compound  symmetry  case  method  remark  result  experiment
(100) AgAlGeSe4 surface  I-4  -  r2SCAN+rVV10  -  surface energy 0.73 J m⁻²  -
Sm2US5  Pnma  -  r²SCAN  4f levels left out  distance to the convex hull 0.0 meV atom⁻¹; ρ_calc 6.50 g cm⁻³; total magnetic moment without the 4f contribution 2 μB per formula unit  -
Cu3Zn4Al  C2/m  -  r²SCAN  -  450 nm reflectance 71 %; 550 nm reflectance 69 %; 633 nm reflectance 66 %; 650 nm reflectance 65 %  -
fergusonite LaNbO4  C2/c  electrons in the conduction band  HSE06 + spin-orbit coupling  -  900 K Seebeck coefficient when doped to 1e+18 carriers per cubic centimeter -776 μV/K; 900 K Seebeck coefficient when doped to 1e+19 carriers per cubic centimeter -578 μV/K; 900 K Seebeck coefficient when doped to 1e+20 carriers per cubic centimeter -381 μV/K; 900 K Seebeck coefficient when doped to 1e+21 carriers per cubic centimeter -192 μV/K  -
GaCrWO6  P42nm  -  r2SCAN+U  -  first moment of the normalized gallium partial phonon density of states 225 1/cm; first moment of the normalized chromium partial phonon density of states 316 1/cm; first moment of the normalized tungsten partial phonon density of states 188 1/cm; first moment of the normalized oxygen partial phonon density of states 483 1/cm  -
SrTe3  P4/mbm  -  PBEsol  doubtful  average ε∞ 21.55; n∞ (orientational average) 4.643  -
VCo4  I4/m  double counting: fixed, bands: pbesol, kelvin: 600  PBEsol+DMFT at 600 K with a fixed double counting  -  spectral weight on magnetic ions normalised to the total at the poorer edge of the DMFT energy gap, assigned 0 if there is no gap or a broad band sets it 0.00 %  -
CsTbMgTe3  Cmcm  -  r2SCAN+rVV10  -  electron mass parallel to the a-axis 0.24 mₑ; electron effective mass along [001] 1.0 mₑ; electron effective mass along the b axis 1.5 mₑ  -
Eu2BrClF2  P4mm  T = 300 K  r²SCAN  -  median free path of the heat carriers 13 nm; median phonon group velocity (heat-carrying modes) 1.9 km s⁻¹; κ-weighted median phonon relaxation time 6.7 ps  -
Li4CrSiO6  C2  -  r2SCAN+U  -  distance to the convex hull 53 meV atom⁻¹; ρ_calc 3.54 g cm⁻³  -
In2AlN3  P63mc  -  r2SCAN, for one domain at 0 K  -  absolute value of the piezoelectric charge constant d33 along the c axis 5.0 pC/N  -
Ag3Ga  Pm-3m  -0.8% biaxial strain in the (111) plane  r²SCAN  -  lowest q = 0 optical phonon frequency ν_opt (minus sign if imaginary) 83.56 1/cm  -
K3Tl3ZnF8  R-3m  -  r2SCAN shifted to the HSE06 gap  -  static refractive index n(0) 1.67; electronic contribution to the dielectric constant 2.80; index of refraction n for 589 nm light 1.71; long-wavelength birefringence 0.027; birefringence at 589 nm 0.040; Abbe's number 24  -
TaIr5Ga4  P4/mmm  -  r²SCAN  -  computed E_gap 0.00 eV  -
Sc4Pd2AuGa  R-3m  -  r²SCAN  -  volume 18.5 Å³ per atom  -
Y4PdGa12  Im-3m  -  r²SCAN  -  intraband plasma frequency Ωp 3.6 eV; root mean square electron velocity on the Fermi surface 0.65 ×10⁶ m/s; total density of states at EF (spin up + spin down) 0.22 per eV per atom; λe-ph 0.31; electron–phonon transport coupling constant λtr 0.30; energy below which phonons contribute 50% of the transport coupling constant λtr 16 meV  -
ZrNb3Ti4Ge4  Amm2  -  PET-OMat-S (machine-learned potential)  -  volume 17.0 Å³ per atom  -
MgHfCl6  P-31c  -  r2SCAN+rVV10  -  m* of holes parallel to the (001) plane 5.0 mₑ; hole mass parallel to the c-axis 1.0 mₑ  -
silicon aluminum boron zinc oxide glass (Si0.32Al0.28B0.2Zn0.2O1.56)  -  -  r2SCAN+rVV10  a learned potential made the glass  dielectric constant (electronic part) 2.54; ε(0) 6.14  -
C9H9FN2O  P-1  -  r2SCAN+rVV10  -  volume 9.0 Å³ per atom  volume = 9.83 Å³/atom (296 K, diffraction)
Tm2Os3Ga10  P4/mbm  -  r²SCAN  -  unscreened Drude plasma energy 1.42 eV; lowest plasmon frequency 16.99 eV; solar-weighted absorptance of an optically thick sample 52 %; visible light transmittance of a 10 nm film 24 %; width of the hyperbolic frequency range 0.00 eV; mean imaginary dielectric constant ε₂ due to interband transitions at wavelengths of 800 to 2500 nm 22  -
BaCaMgAs2  Cmc21  -  r2SCAN and r2SCAN+rVV10  -  n (E ∥ a) 2.844; nb 2.861; index of refraction for c-polarized light 2.827  -
HgZn5S4Te2  R3  sheared by +4.5% between the [11-20] and [0001] axes  PBEsol  -  lowest q = 0 optical phonon frequency ν_opt (minus sign if imaginary) 40.24 1/cm  -
CaLaMg2In2  P-3m1  -  r²SCAN  -  ε′(633 nm) -0.10; ε2 at 633 nm 16  -
CaCd2Sb2  P-3m1  -  r2SCAN+rVV10  -  shear modulus of elasticity 23.2 GPa; Young's modulus of elasticity 59.7 GPa; negative ratio of transverse to axial strain 0.29; ρ_calc 5.94 g cm⁻³; hydrostatic bulk modulus 46.3 GPa; universal anisotropy index (5G_V/GR + KV/KR − 6) 0.28  -
CsCl-type IrGa  -  -  the RPA on formation and cohesion (on r2SCAN's orbitals)  -  cohesive energy in the random-phase approximation 5.44 eV per atom; E_f (RPA) -0.457 eV per atom  formation enthalpy = -86.6 kJ/mol (298 K, direct synthesis calorimetry)
SrLa2O4  Fd-3m  -  r²SCAN  -  vibrational free energy at 50 K 44 meV atom⁻¹; vibrational free energy at 100 K 42 meV atom⁻¹; vibrational free energy at 200 K 27 meV atom⁻¹; vibrational free energy at 298 K 4 meV atom⁻¹; vibrational free energy at 600 K -108 meV atom⁻¹; vibrational free energy at 1000 K -315 meV atom⁻¹  -
anti-CdI2-type Ti2O  P-3m1  at 300 K  r²SCAN  metallic, and in good metals electrons carry most of the heat; the lattice part leaves out scattering by electrons, so may be too high  electronic thermal conductivity from the Wiedemann–Franz law at 300 K 38 W/(m·K); phonon thermal conductivity along the a axis 49 W/(m·K); lattice thermal conductivity along [010] 49 W/(m·K); c-axis lattice thermal conductivity 27 W/(m·K)  -
Gd2Ru2Ir3B4  Fmmm  -  r²SCAN  -  absolute local spin moment on Gd including SOC 7.06 μ_B; absolute local spin moment on Ru including SOC 0.21 μ_B; total spin magnetic moment with spin-orbit coupling 13.79 μB per formula unit  -
Ba2ZrPbO6  Fm-3m  -  r²SCAN  doubtful  hole conductivity effective mass (directional harmonic mean) 1.302 mₑ  -
MgBeSi2As4  I-4  -  r²SCAN  -  volume 21.1 Å³ per atom  -
Na2BaTiO4  I-42m  -  r²SCAN  -  n-type DOS effective mass 0.70 mₑ; effective density of states in the conduction band at 300 K 1.5e+19 cm^-3; energy of the next conduction band above the lowest one 0.73 eV; effective hole mass 4.4 mₑ; valence-band density-of-states effective mass 4.6 mₑ; effective valence band density of states (300 K) 2.5e+20 cm^-3  -